[HSE06] BeF6Li2Na (#15): calculated least direct gap = 4.02 eV
[HSE06] NdNiSb (#216) (remark: 4f levels left out): calculated least direct gap = 1.55 eV, calculated band gap with spin-orbit coupling = 0.51 eV
[HSE06] CsO6OsU (#74): calculated least direct gap = 1.72 eV
[GW (G0W0@r2SCAN)] Mg3ZnO4 (P4/mmm): calculated least direct gap = 6.53 eV, quasiparticle weight at valence top = 0.79, quasiparticle weight at conduction bottom = 0.85, calculated band gap with spin-orbit coupling = 5.38 eV, calculated least direct gap with spin-orbit coupling = 6.52 eV
[HSE06] Eu4H14Mg3 (#189): calculated least direct gap = 2.20 eV
[PBE0] monoclinic HfO2 (P21/c): calculated least direct gap = 6.55 eV [experimental value: smallest direct gap 5.61 eV (monoclinic, powder, 300 K, diffuse reflectance)]
[HSE06] BrClHPu (#160): calculated least direct gap = 3.22 eV
[HSE06] Ru3(CO)6Cl6·8H2O (#2): calculated least direct gap = 2.44 eV, calculated band gap with spin-orbit coupling = 2.38 eV
[r2SCANh] Ag2Cs2S4Ti (#132): calculated least direct gap = 2.81 eV
[HSE06] BaS2 (barium disulfide) (#140): calculated least direct gap = 2.70 eV, calculated band gap with spin-orbit coupling = 2.37 eV [experimental value: BaS2 (C2/c): band gap 2.72 eV (nanostructure, diffuse reflectance)]
[HSE06] Nb2O5 (niobium pentoxide) (#5): calculated least direct gap = 3.90 eV, calculated band gap with spin-orbit coupling = 3.28 eV [experimental value: Nb2O5 (orthorhombic, Pbam): band gap 3.5 eV; Nb2O5 (phase not stated): band gap 3.49 eV]
[HSE06] CaCl6Hf (#163): calculated least direct gap = 5.67 eV, calculated band gap with spin-orbit coupling = 5.48 eV, calculated least direct gap with spin-orbit coupling = 5.59 eV
[HSE06] AgCdInS3 (C2221): calculated least direct gap = 1.64 eV, density = 4.77 g/cm³, energy above competing phases = 3 meV/atom
[DD-RSH-CAM with spin-orbit coupling] CsInTe2 (#15), based on the r²SCAN-rVV10 crystal structure: calculated least direct gap = 2.67 eV
[r2SCAN+rVV10] C7H6Cl2N4 (#14): calculated least direct gap = 2.97 eV
[HSE06] BaNb2O6 (barium metaniobate) (#12): calculated least direct gap = 5.14 eV, calculated band gap with spin-orbit coupling = 4.99 eV [experimental value: BaNb2O6 (C2221): band gap 3.84 eV (powder, diffuse reflectance)]
[QSGW] InPS4 (#82), with r2SCAN cell and atomic positions: calculated least direct gap = 4.73 eV [experimental value: band gap 3.44 eV]
[HSE06] C8K5N8Nb (#82): calculated least direct gap = 2.72 eV, calculated band gap with spin-orbit coupling = 2.67 eV
[r2SCANh] β-TaON (P21/c): calculated least direct gap = 3.30 eV, calculated band gap with spin-orbit coupling = 3.06 eV, density = 11.02 g/cm³, energy above competing phases = -55 meV/atom [experimental value: smallest direct gap 2.67 eV (powder, optical), band gap 2.29 eV]
[HSE06] C32H36N8O2Tl2 (#2): calculated least direct gap = 5.41 eV, calculated band gap with spin-orbit coupling = 5.38 eV, calculated least direct gap with spin-orbit coupling = 5.38 eV
[HSE06] Sm3ReO7 (Amm2) (remark: 4f levels left out): calculated least direct gap = 1.79 eV
[r2SCAN+rVV10] K3LiPa3Se8 (R-3m): calculated least direct gap = 0.63 eV
[rev-vdW-DF2] LaOBr (lanthanum oxybromide) (#129): calculated least direct gap = 3.62 eV [experimental value: band gap 5.35 eV (powder, diffuse reflectance)]
[HSE06] C6H6NBr (#11): calculated least direct gap = 4.82 eV, calculated band gap with spin-orbit coupling = 4.78 eV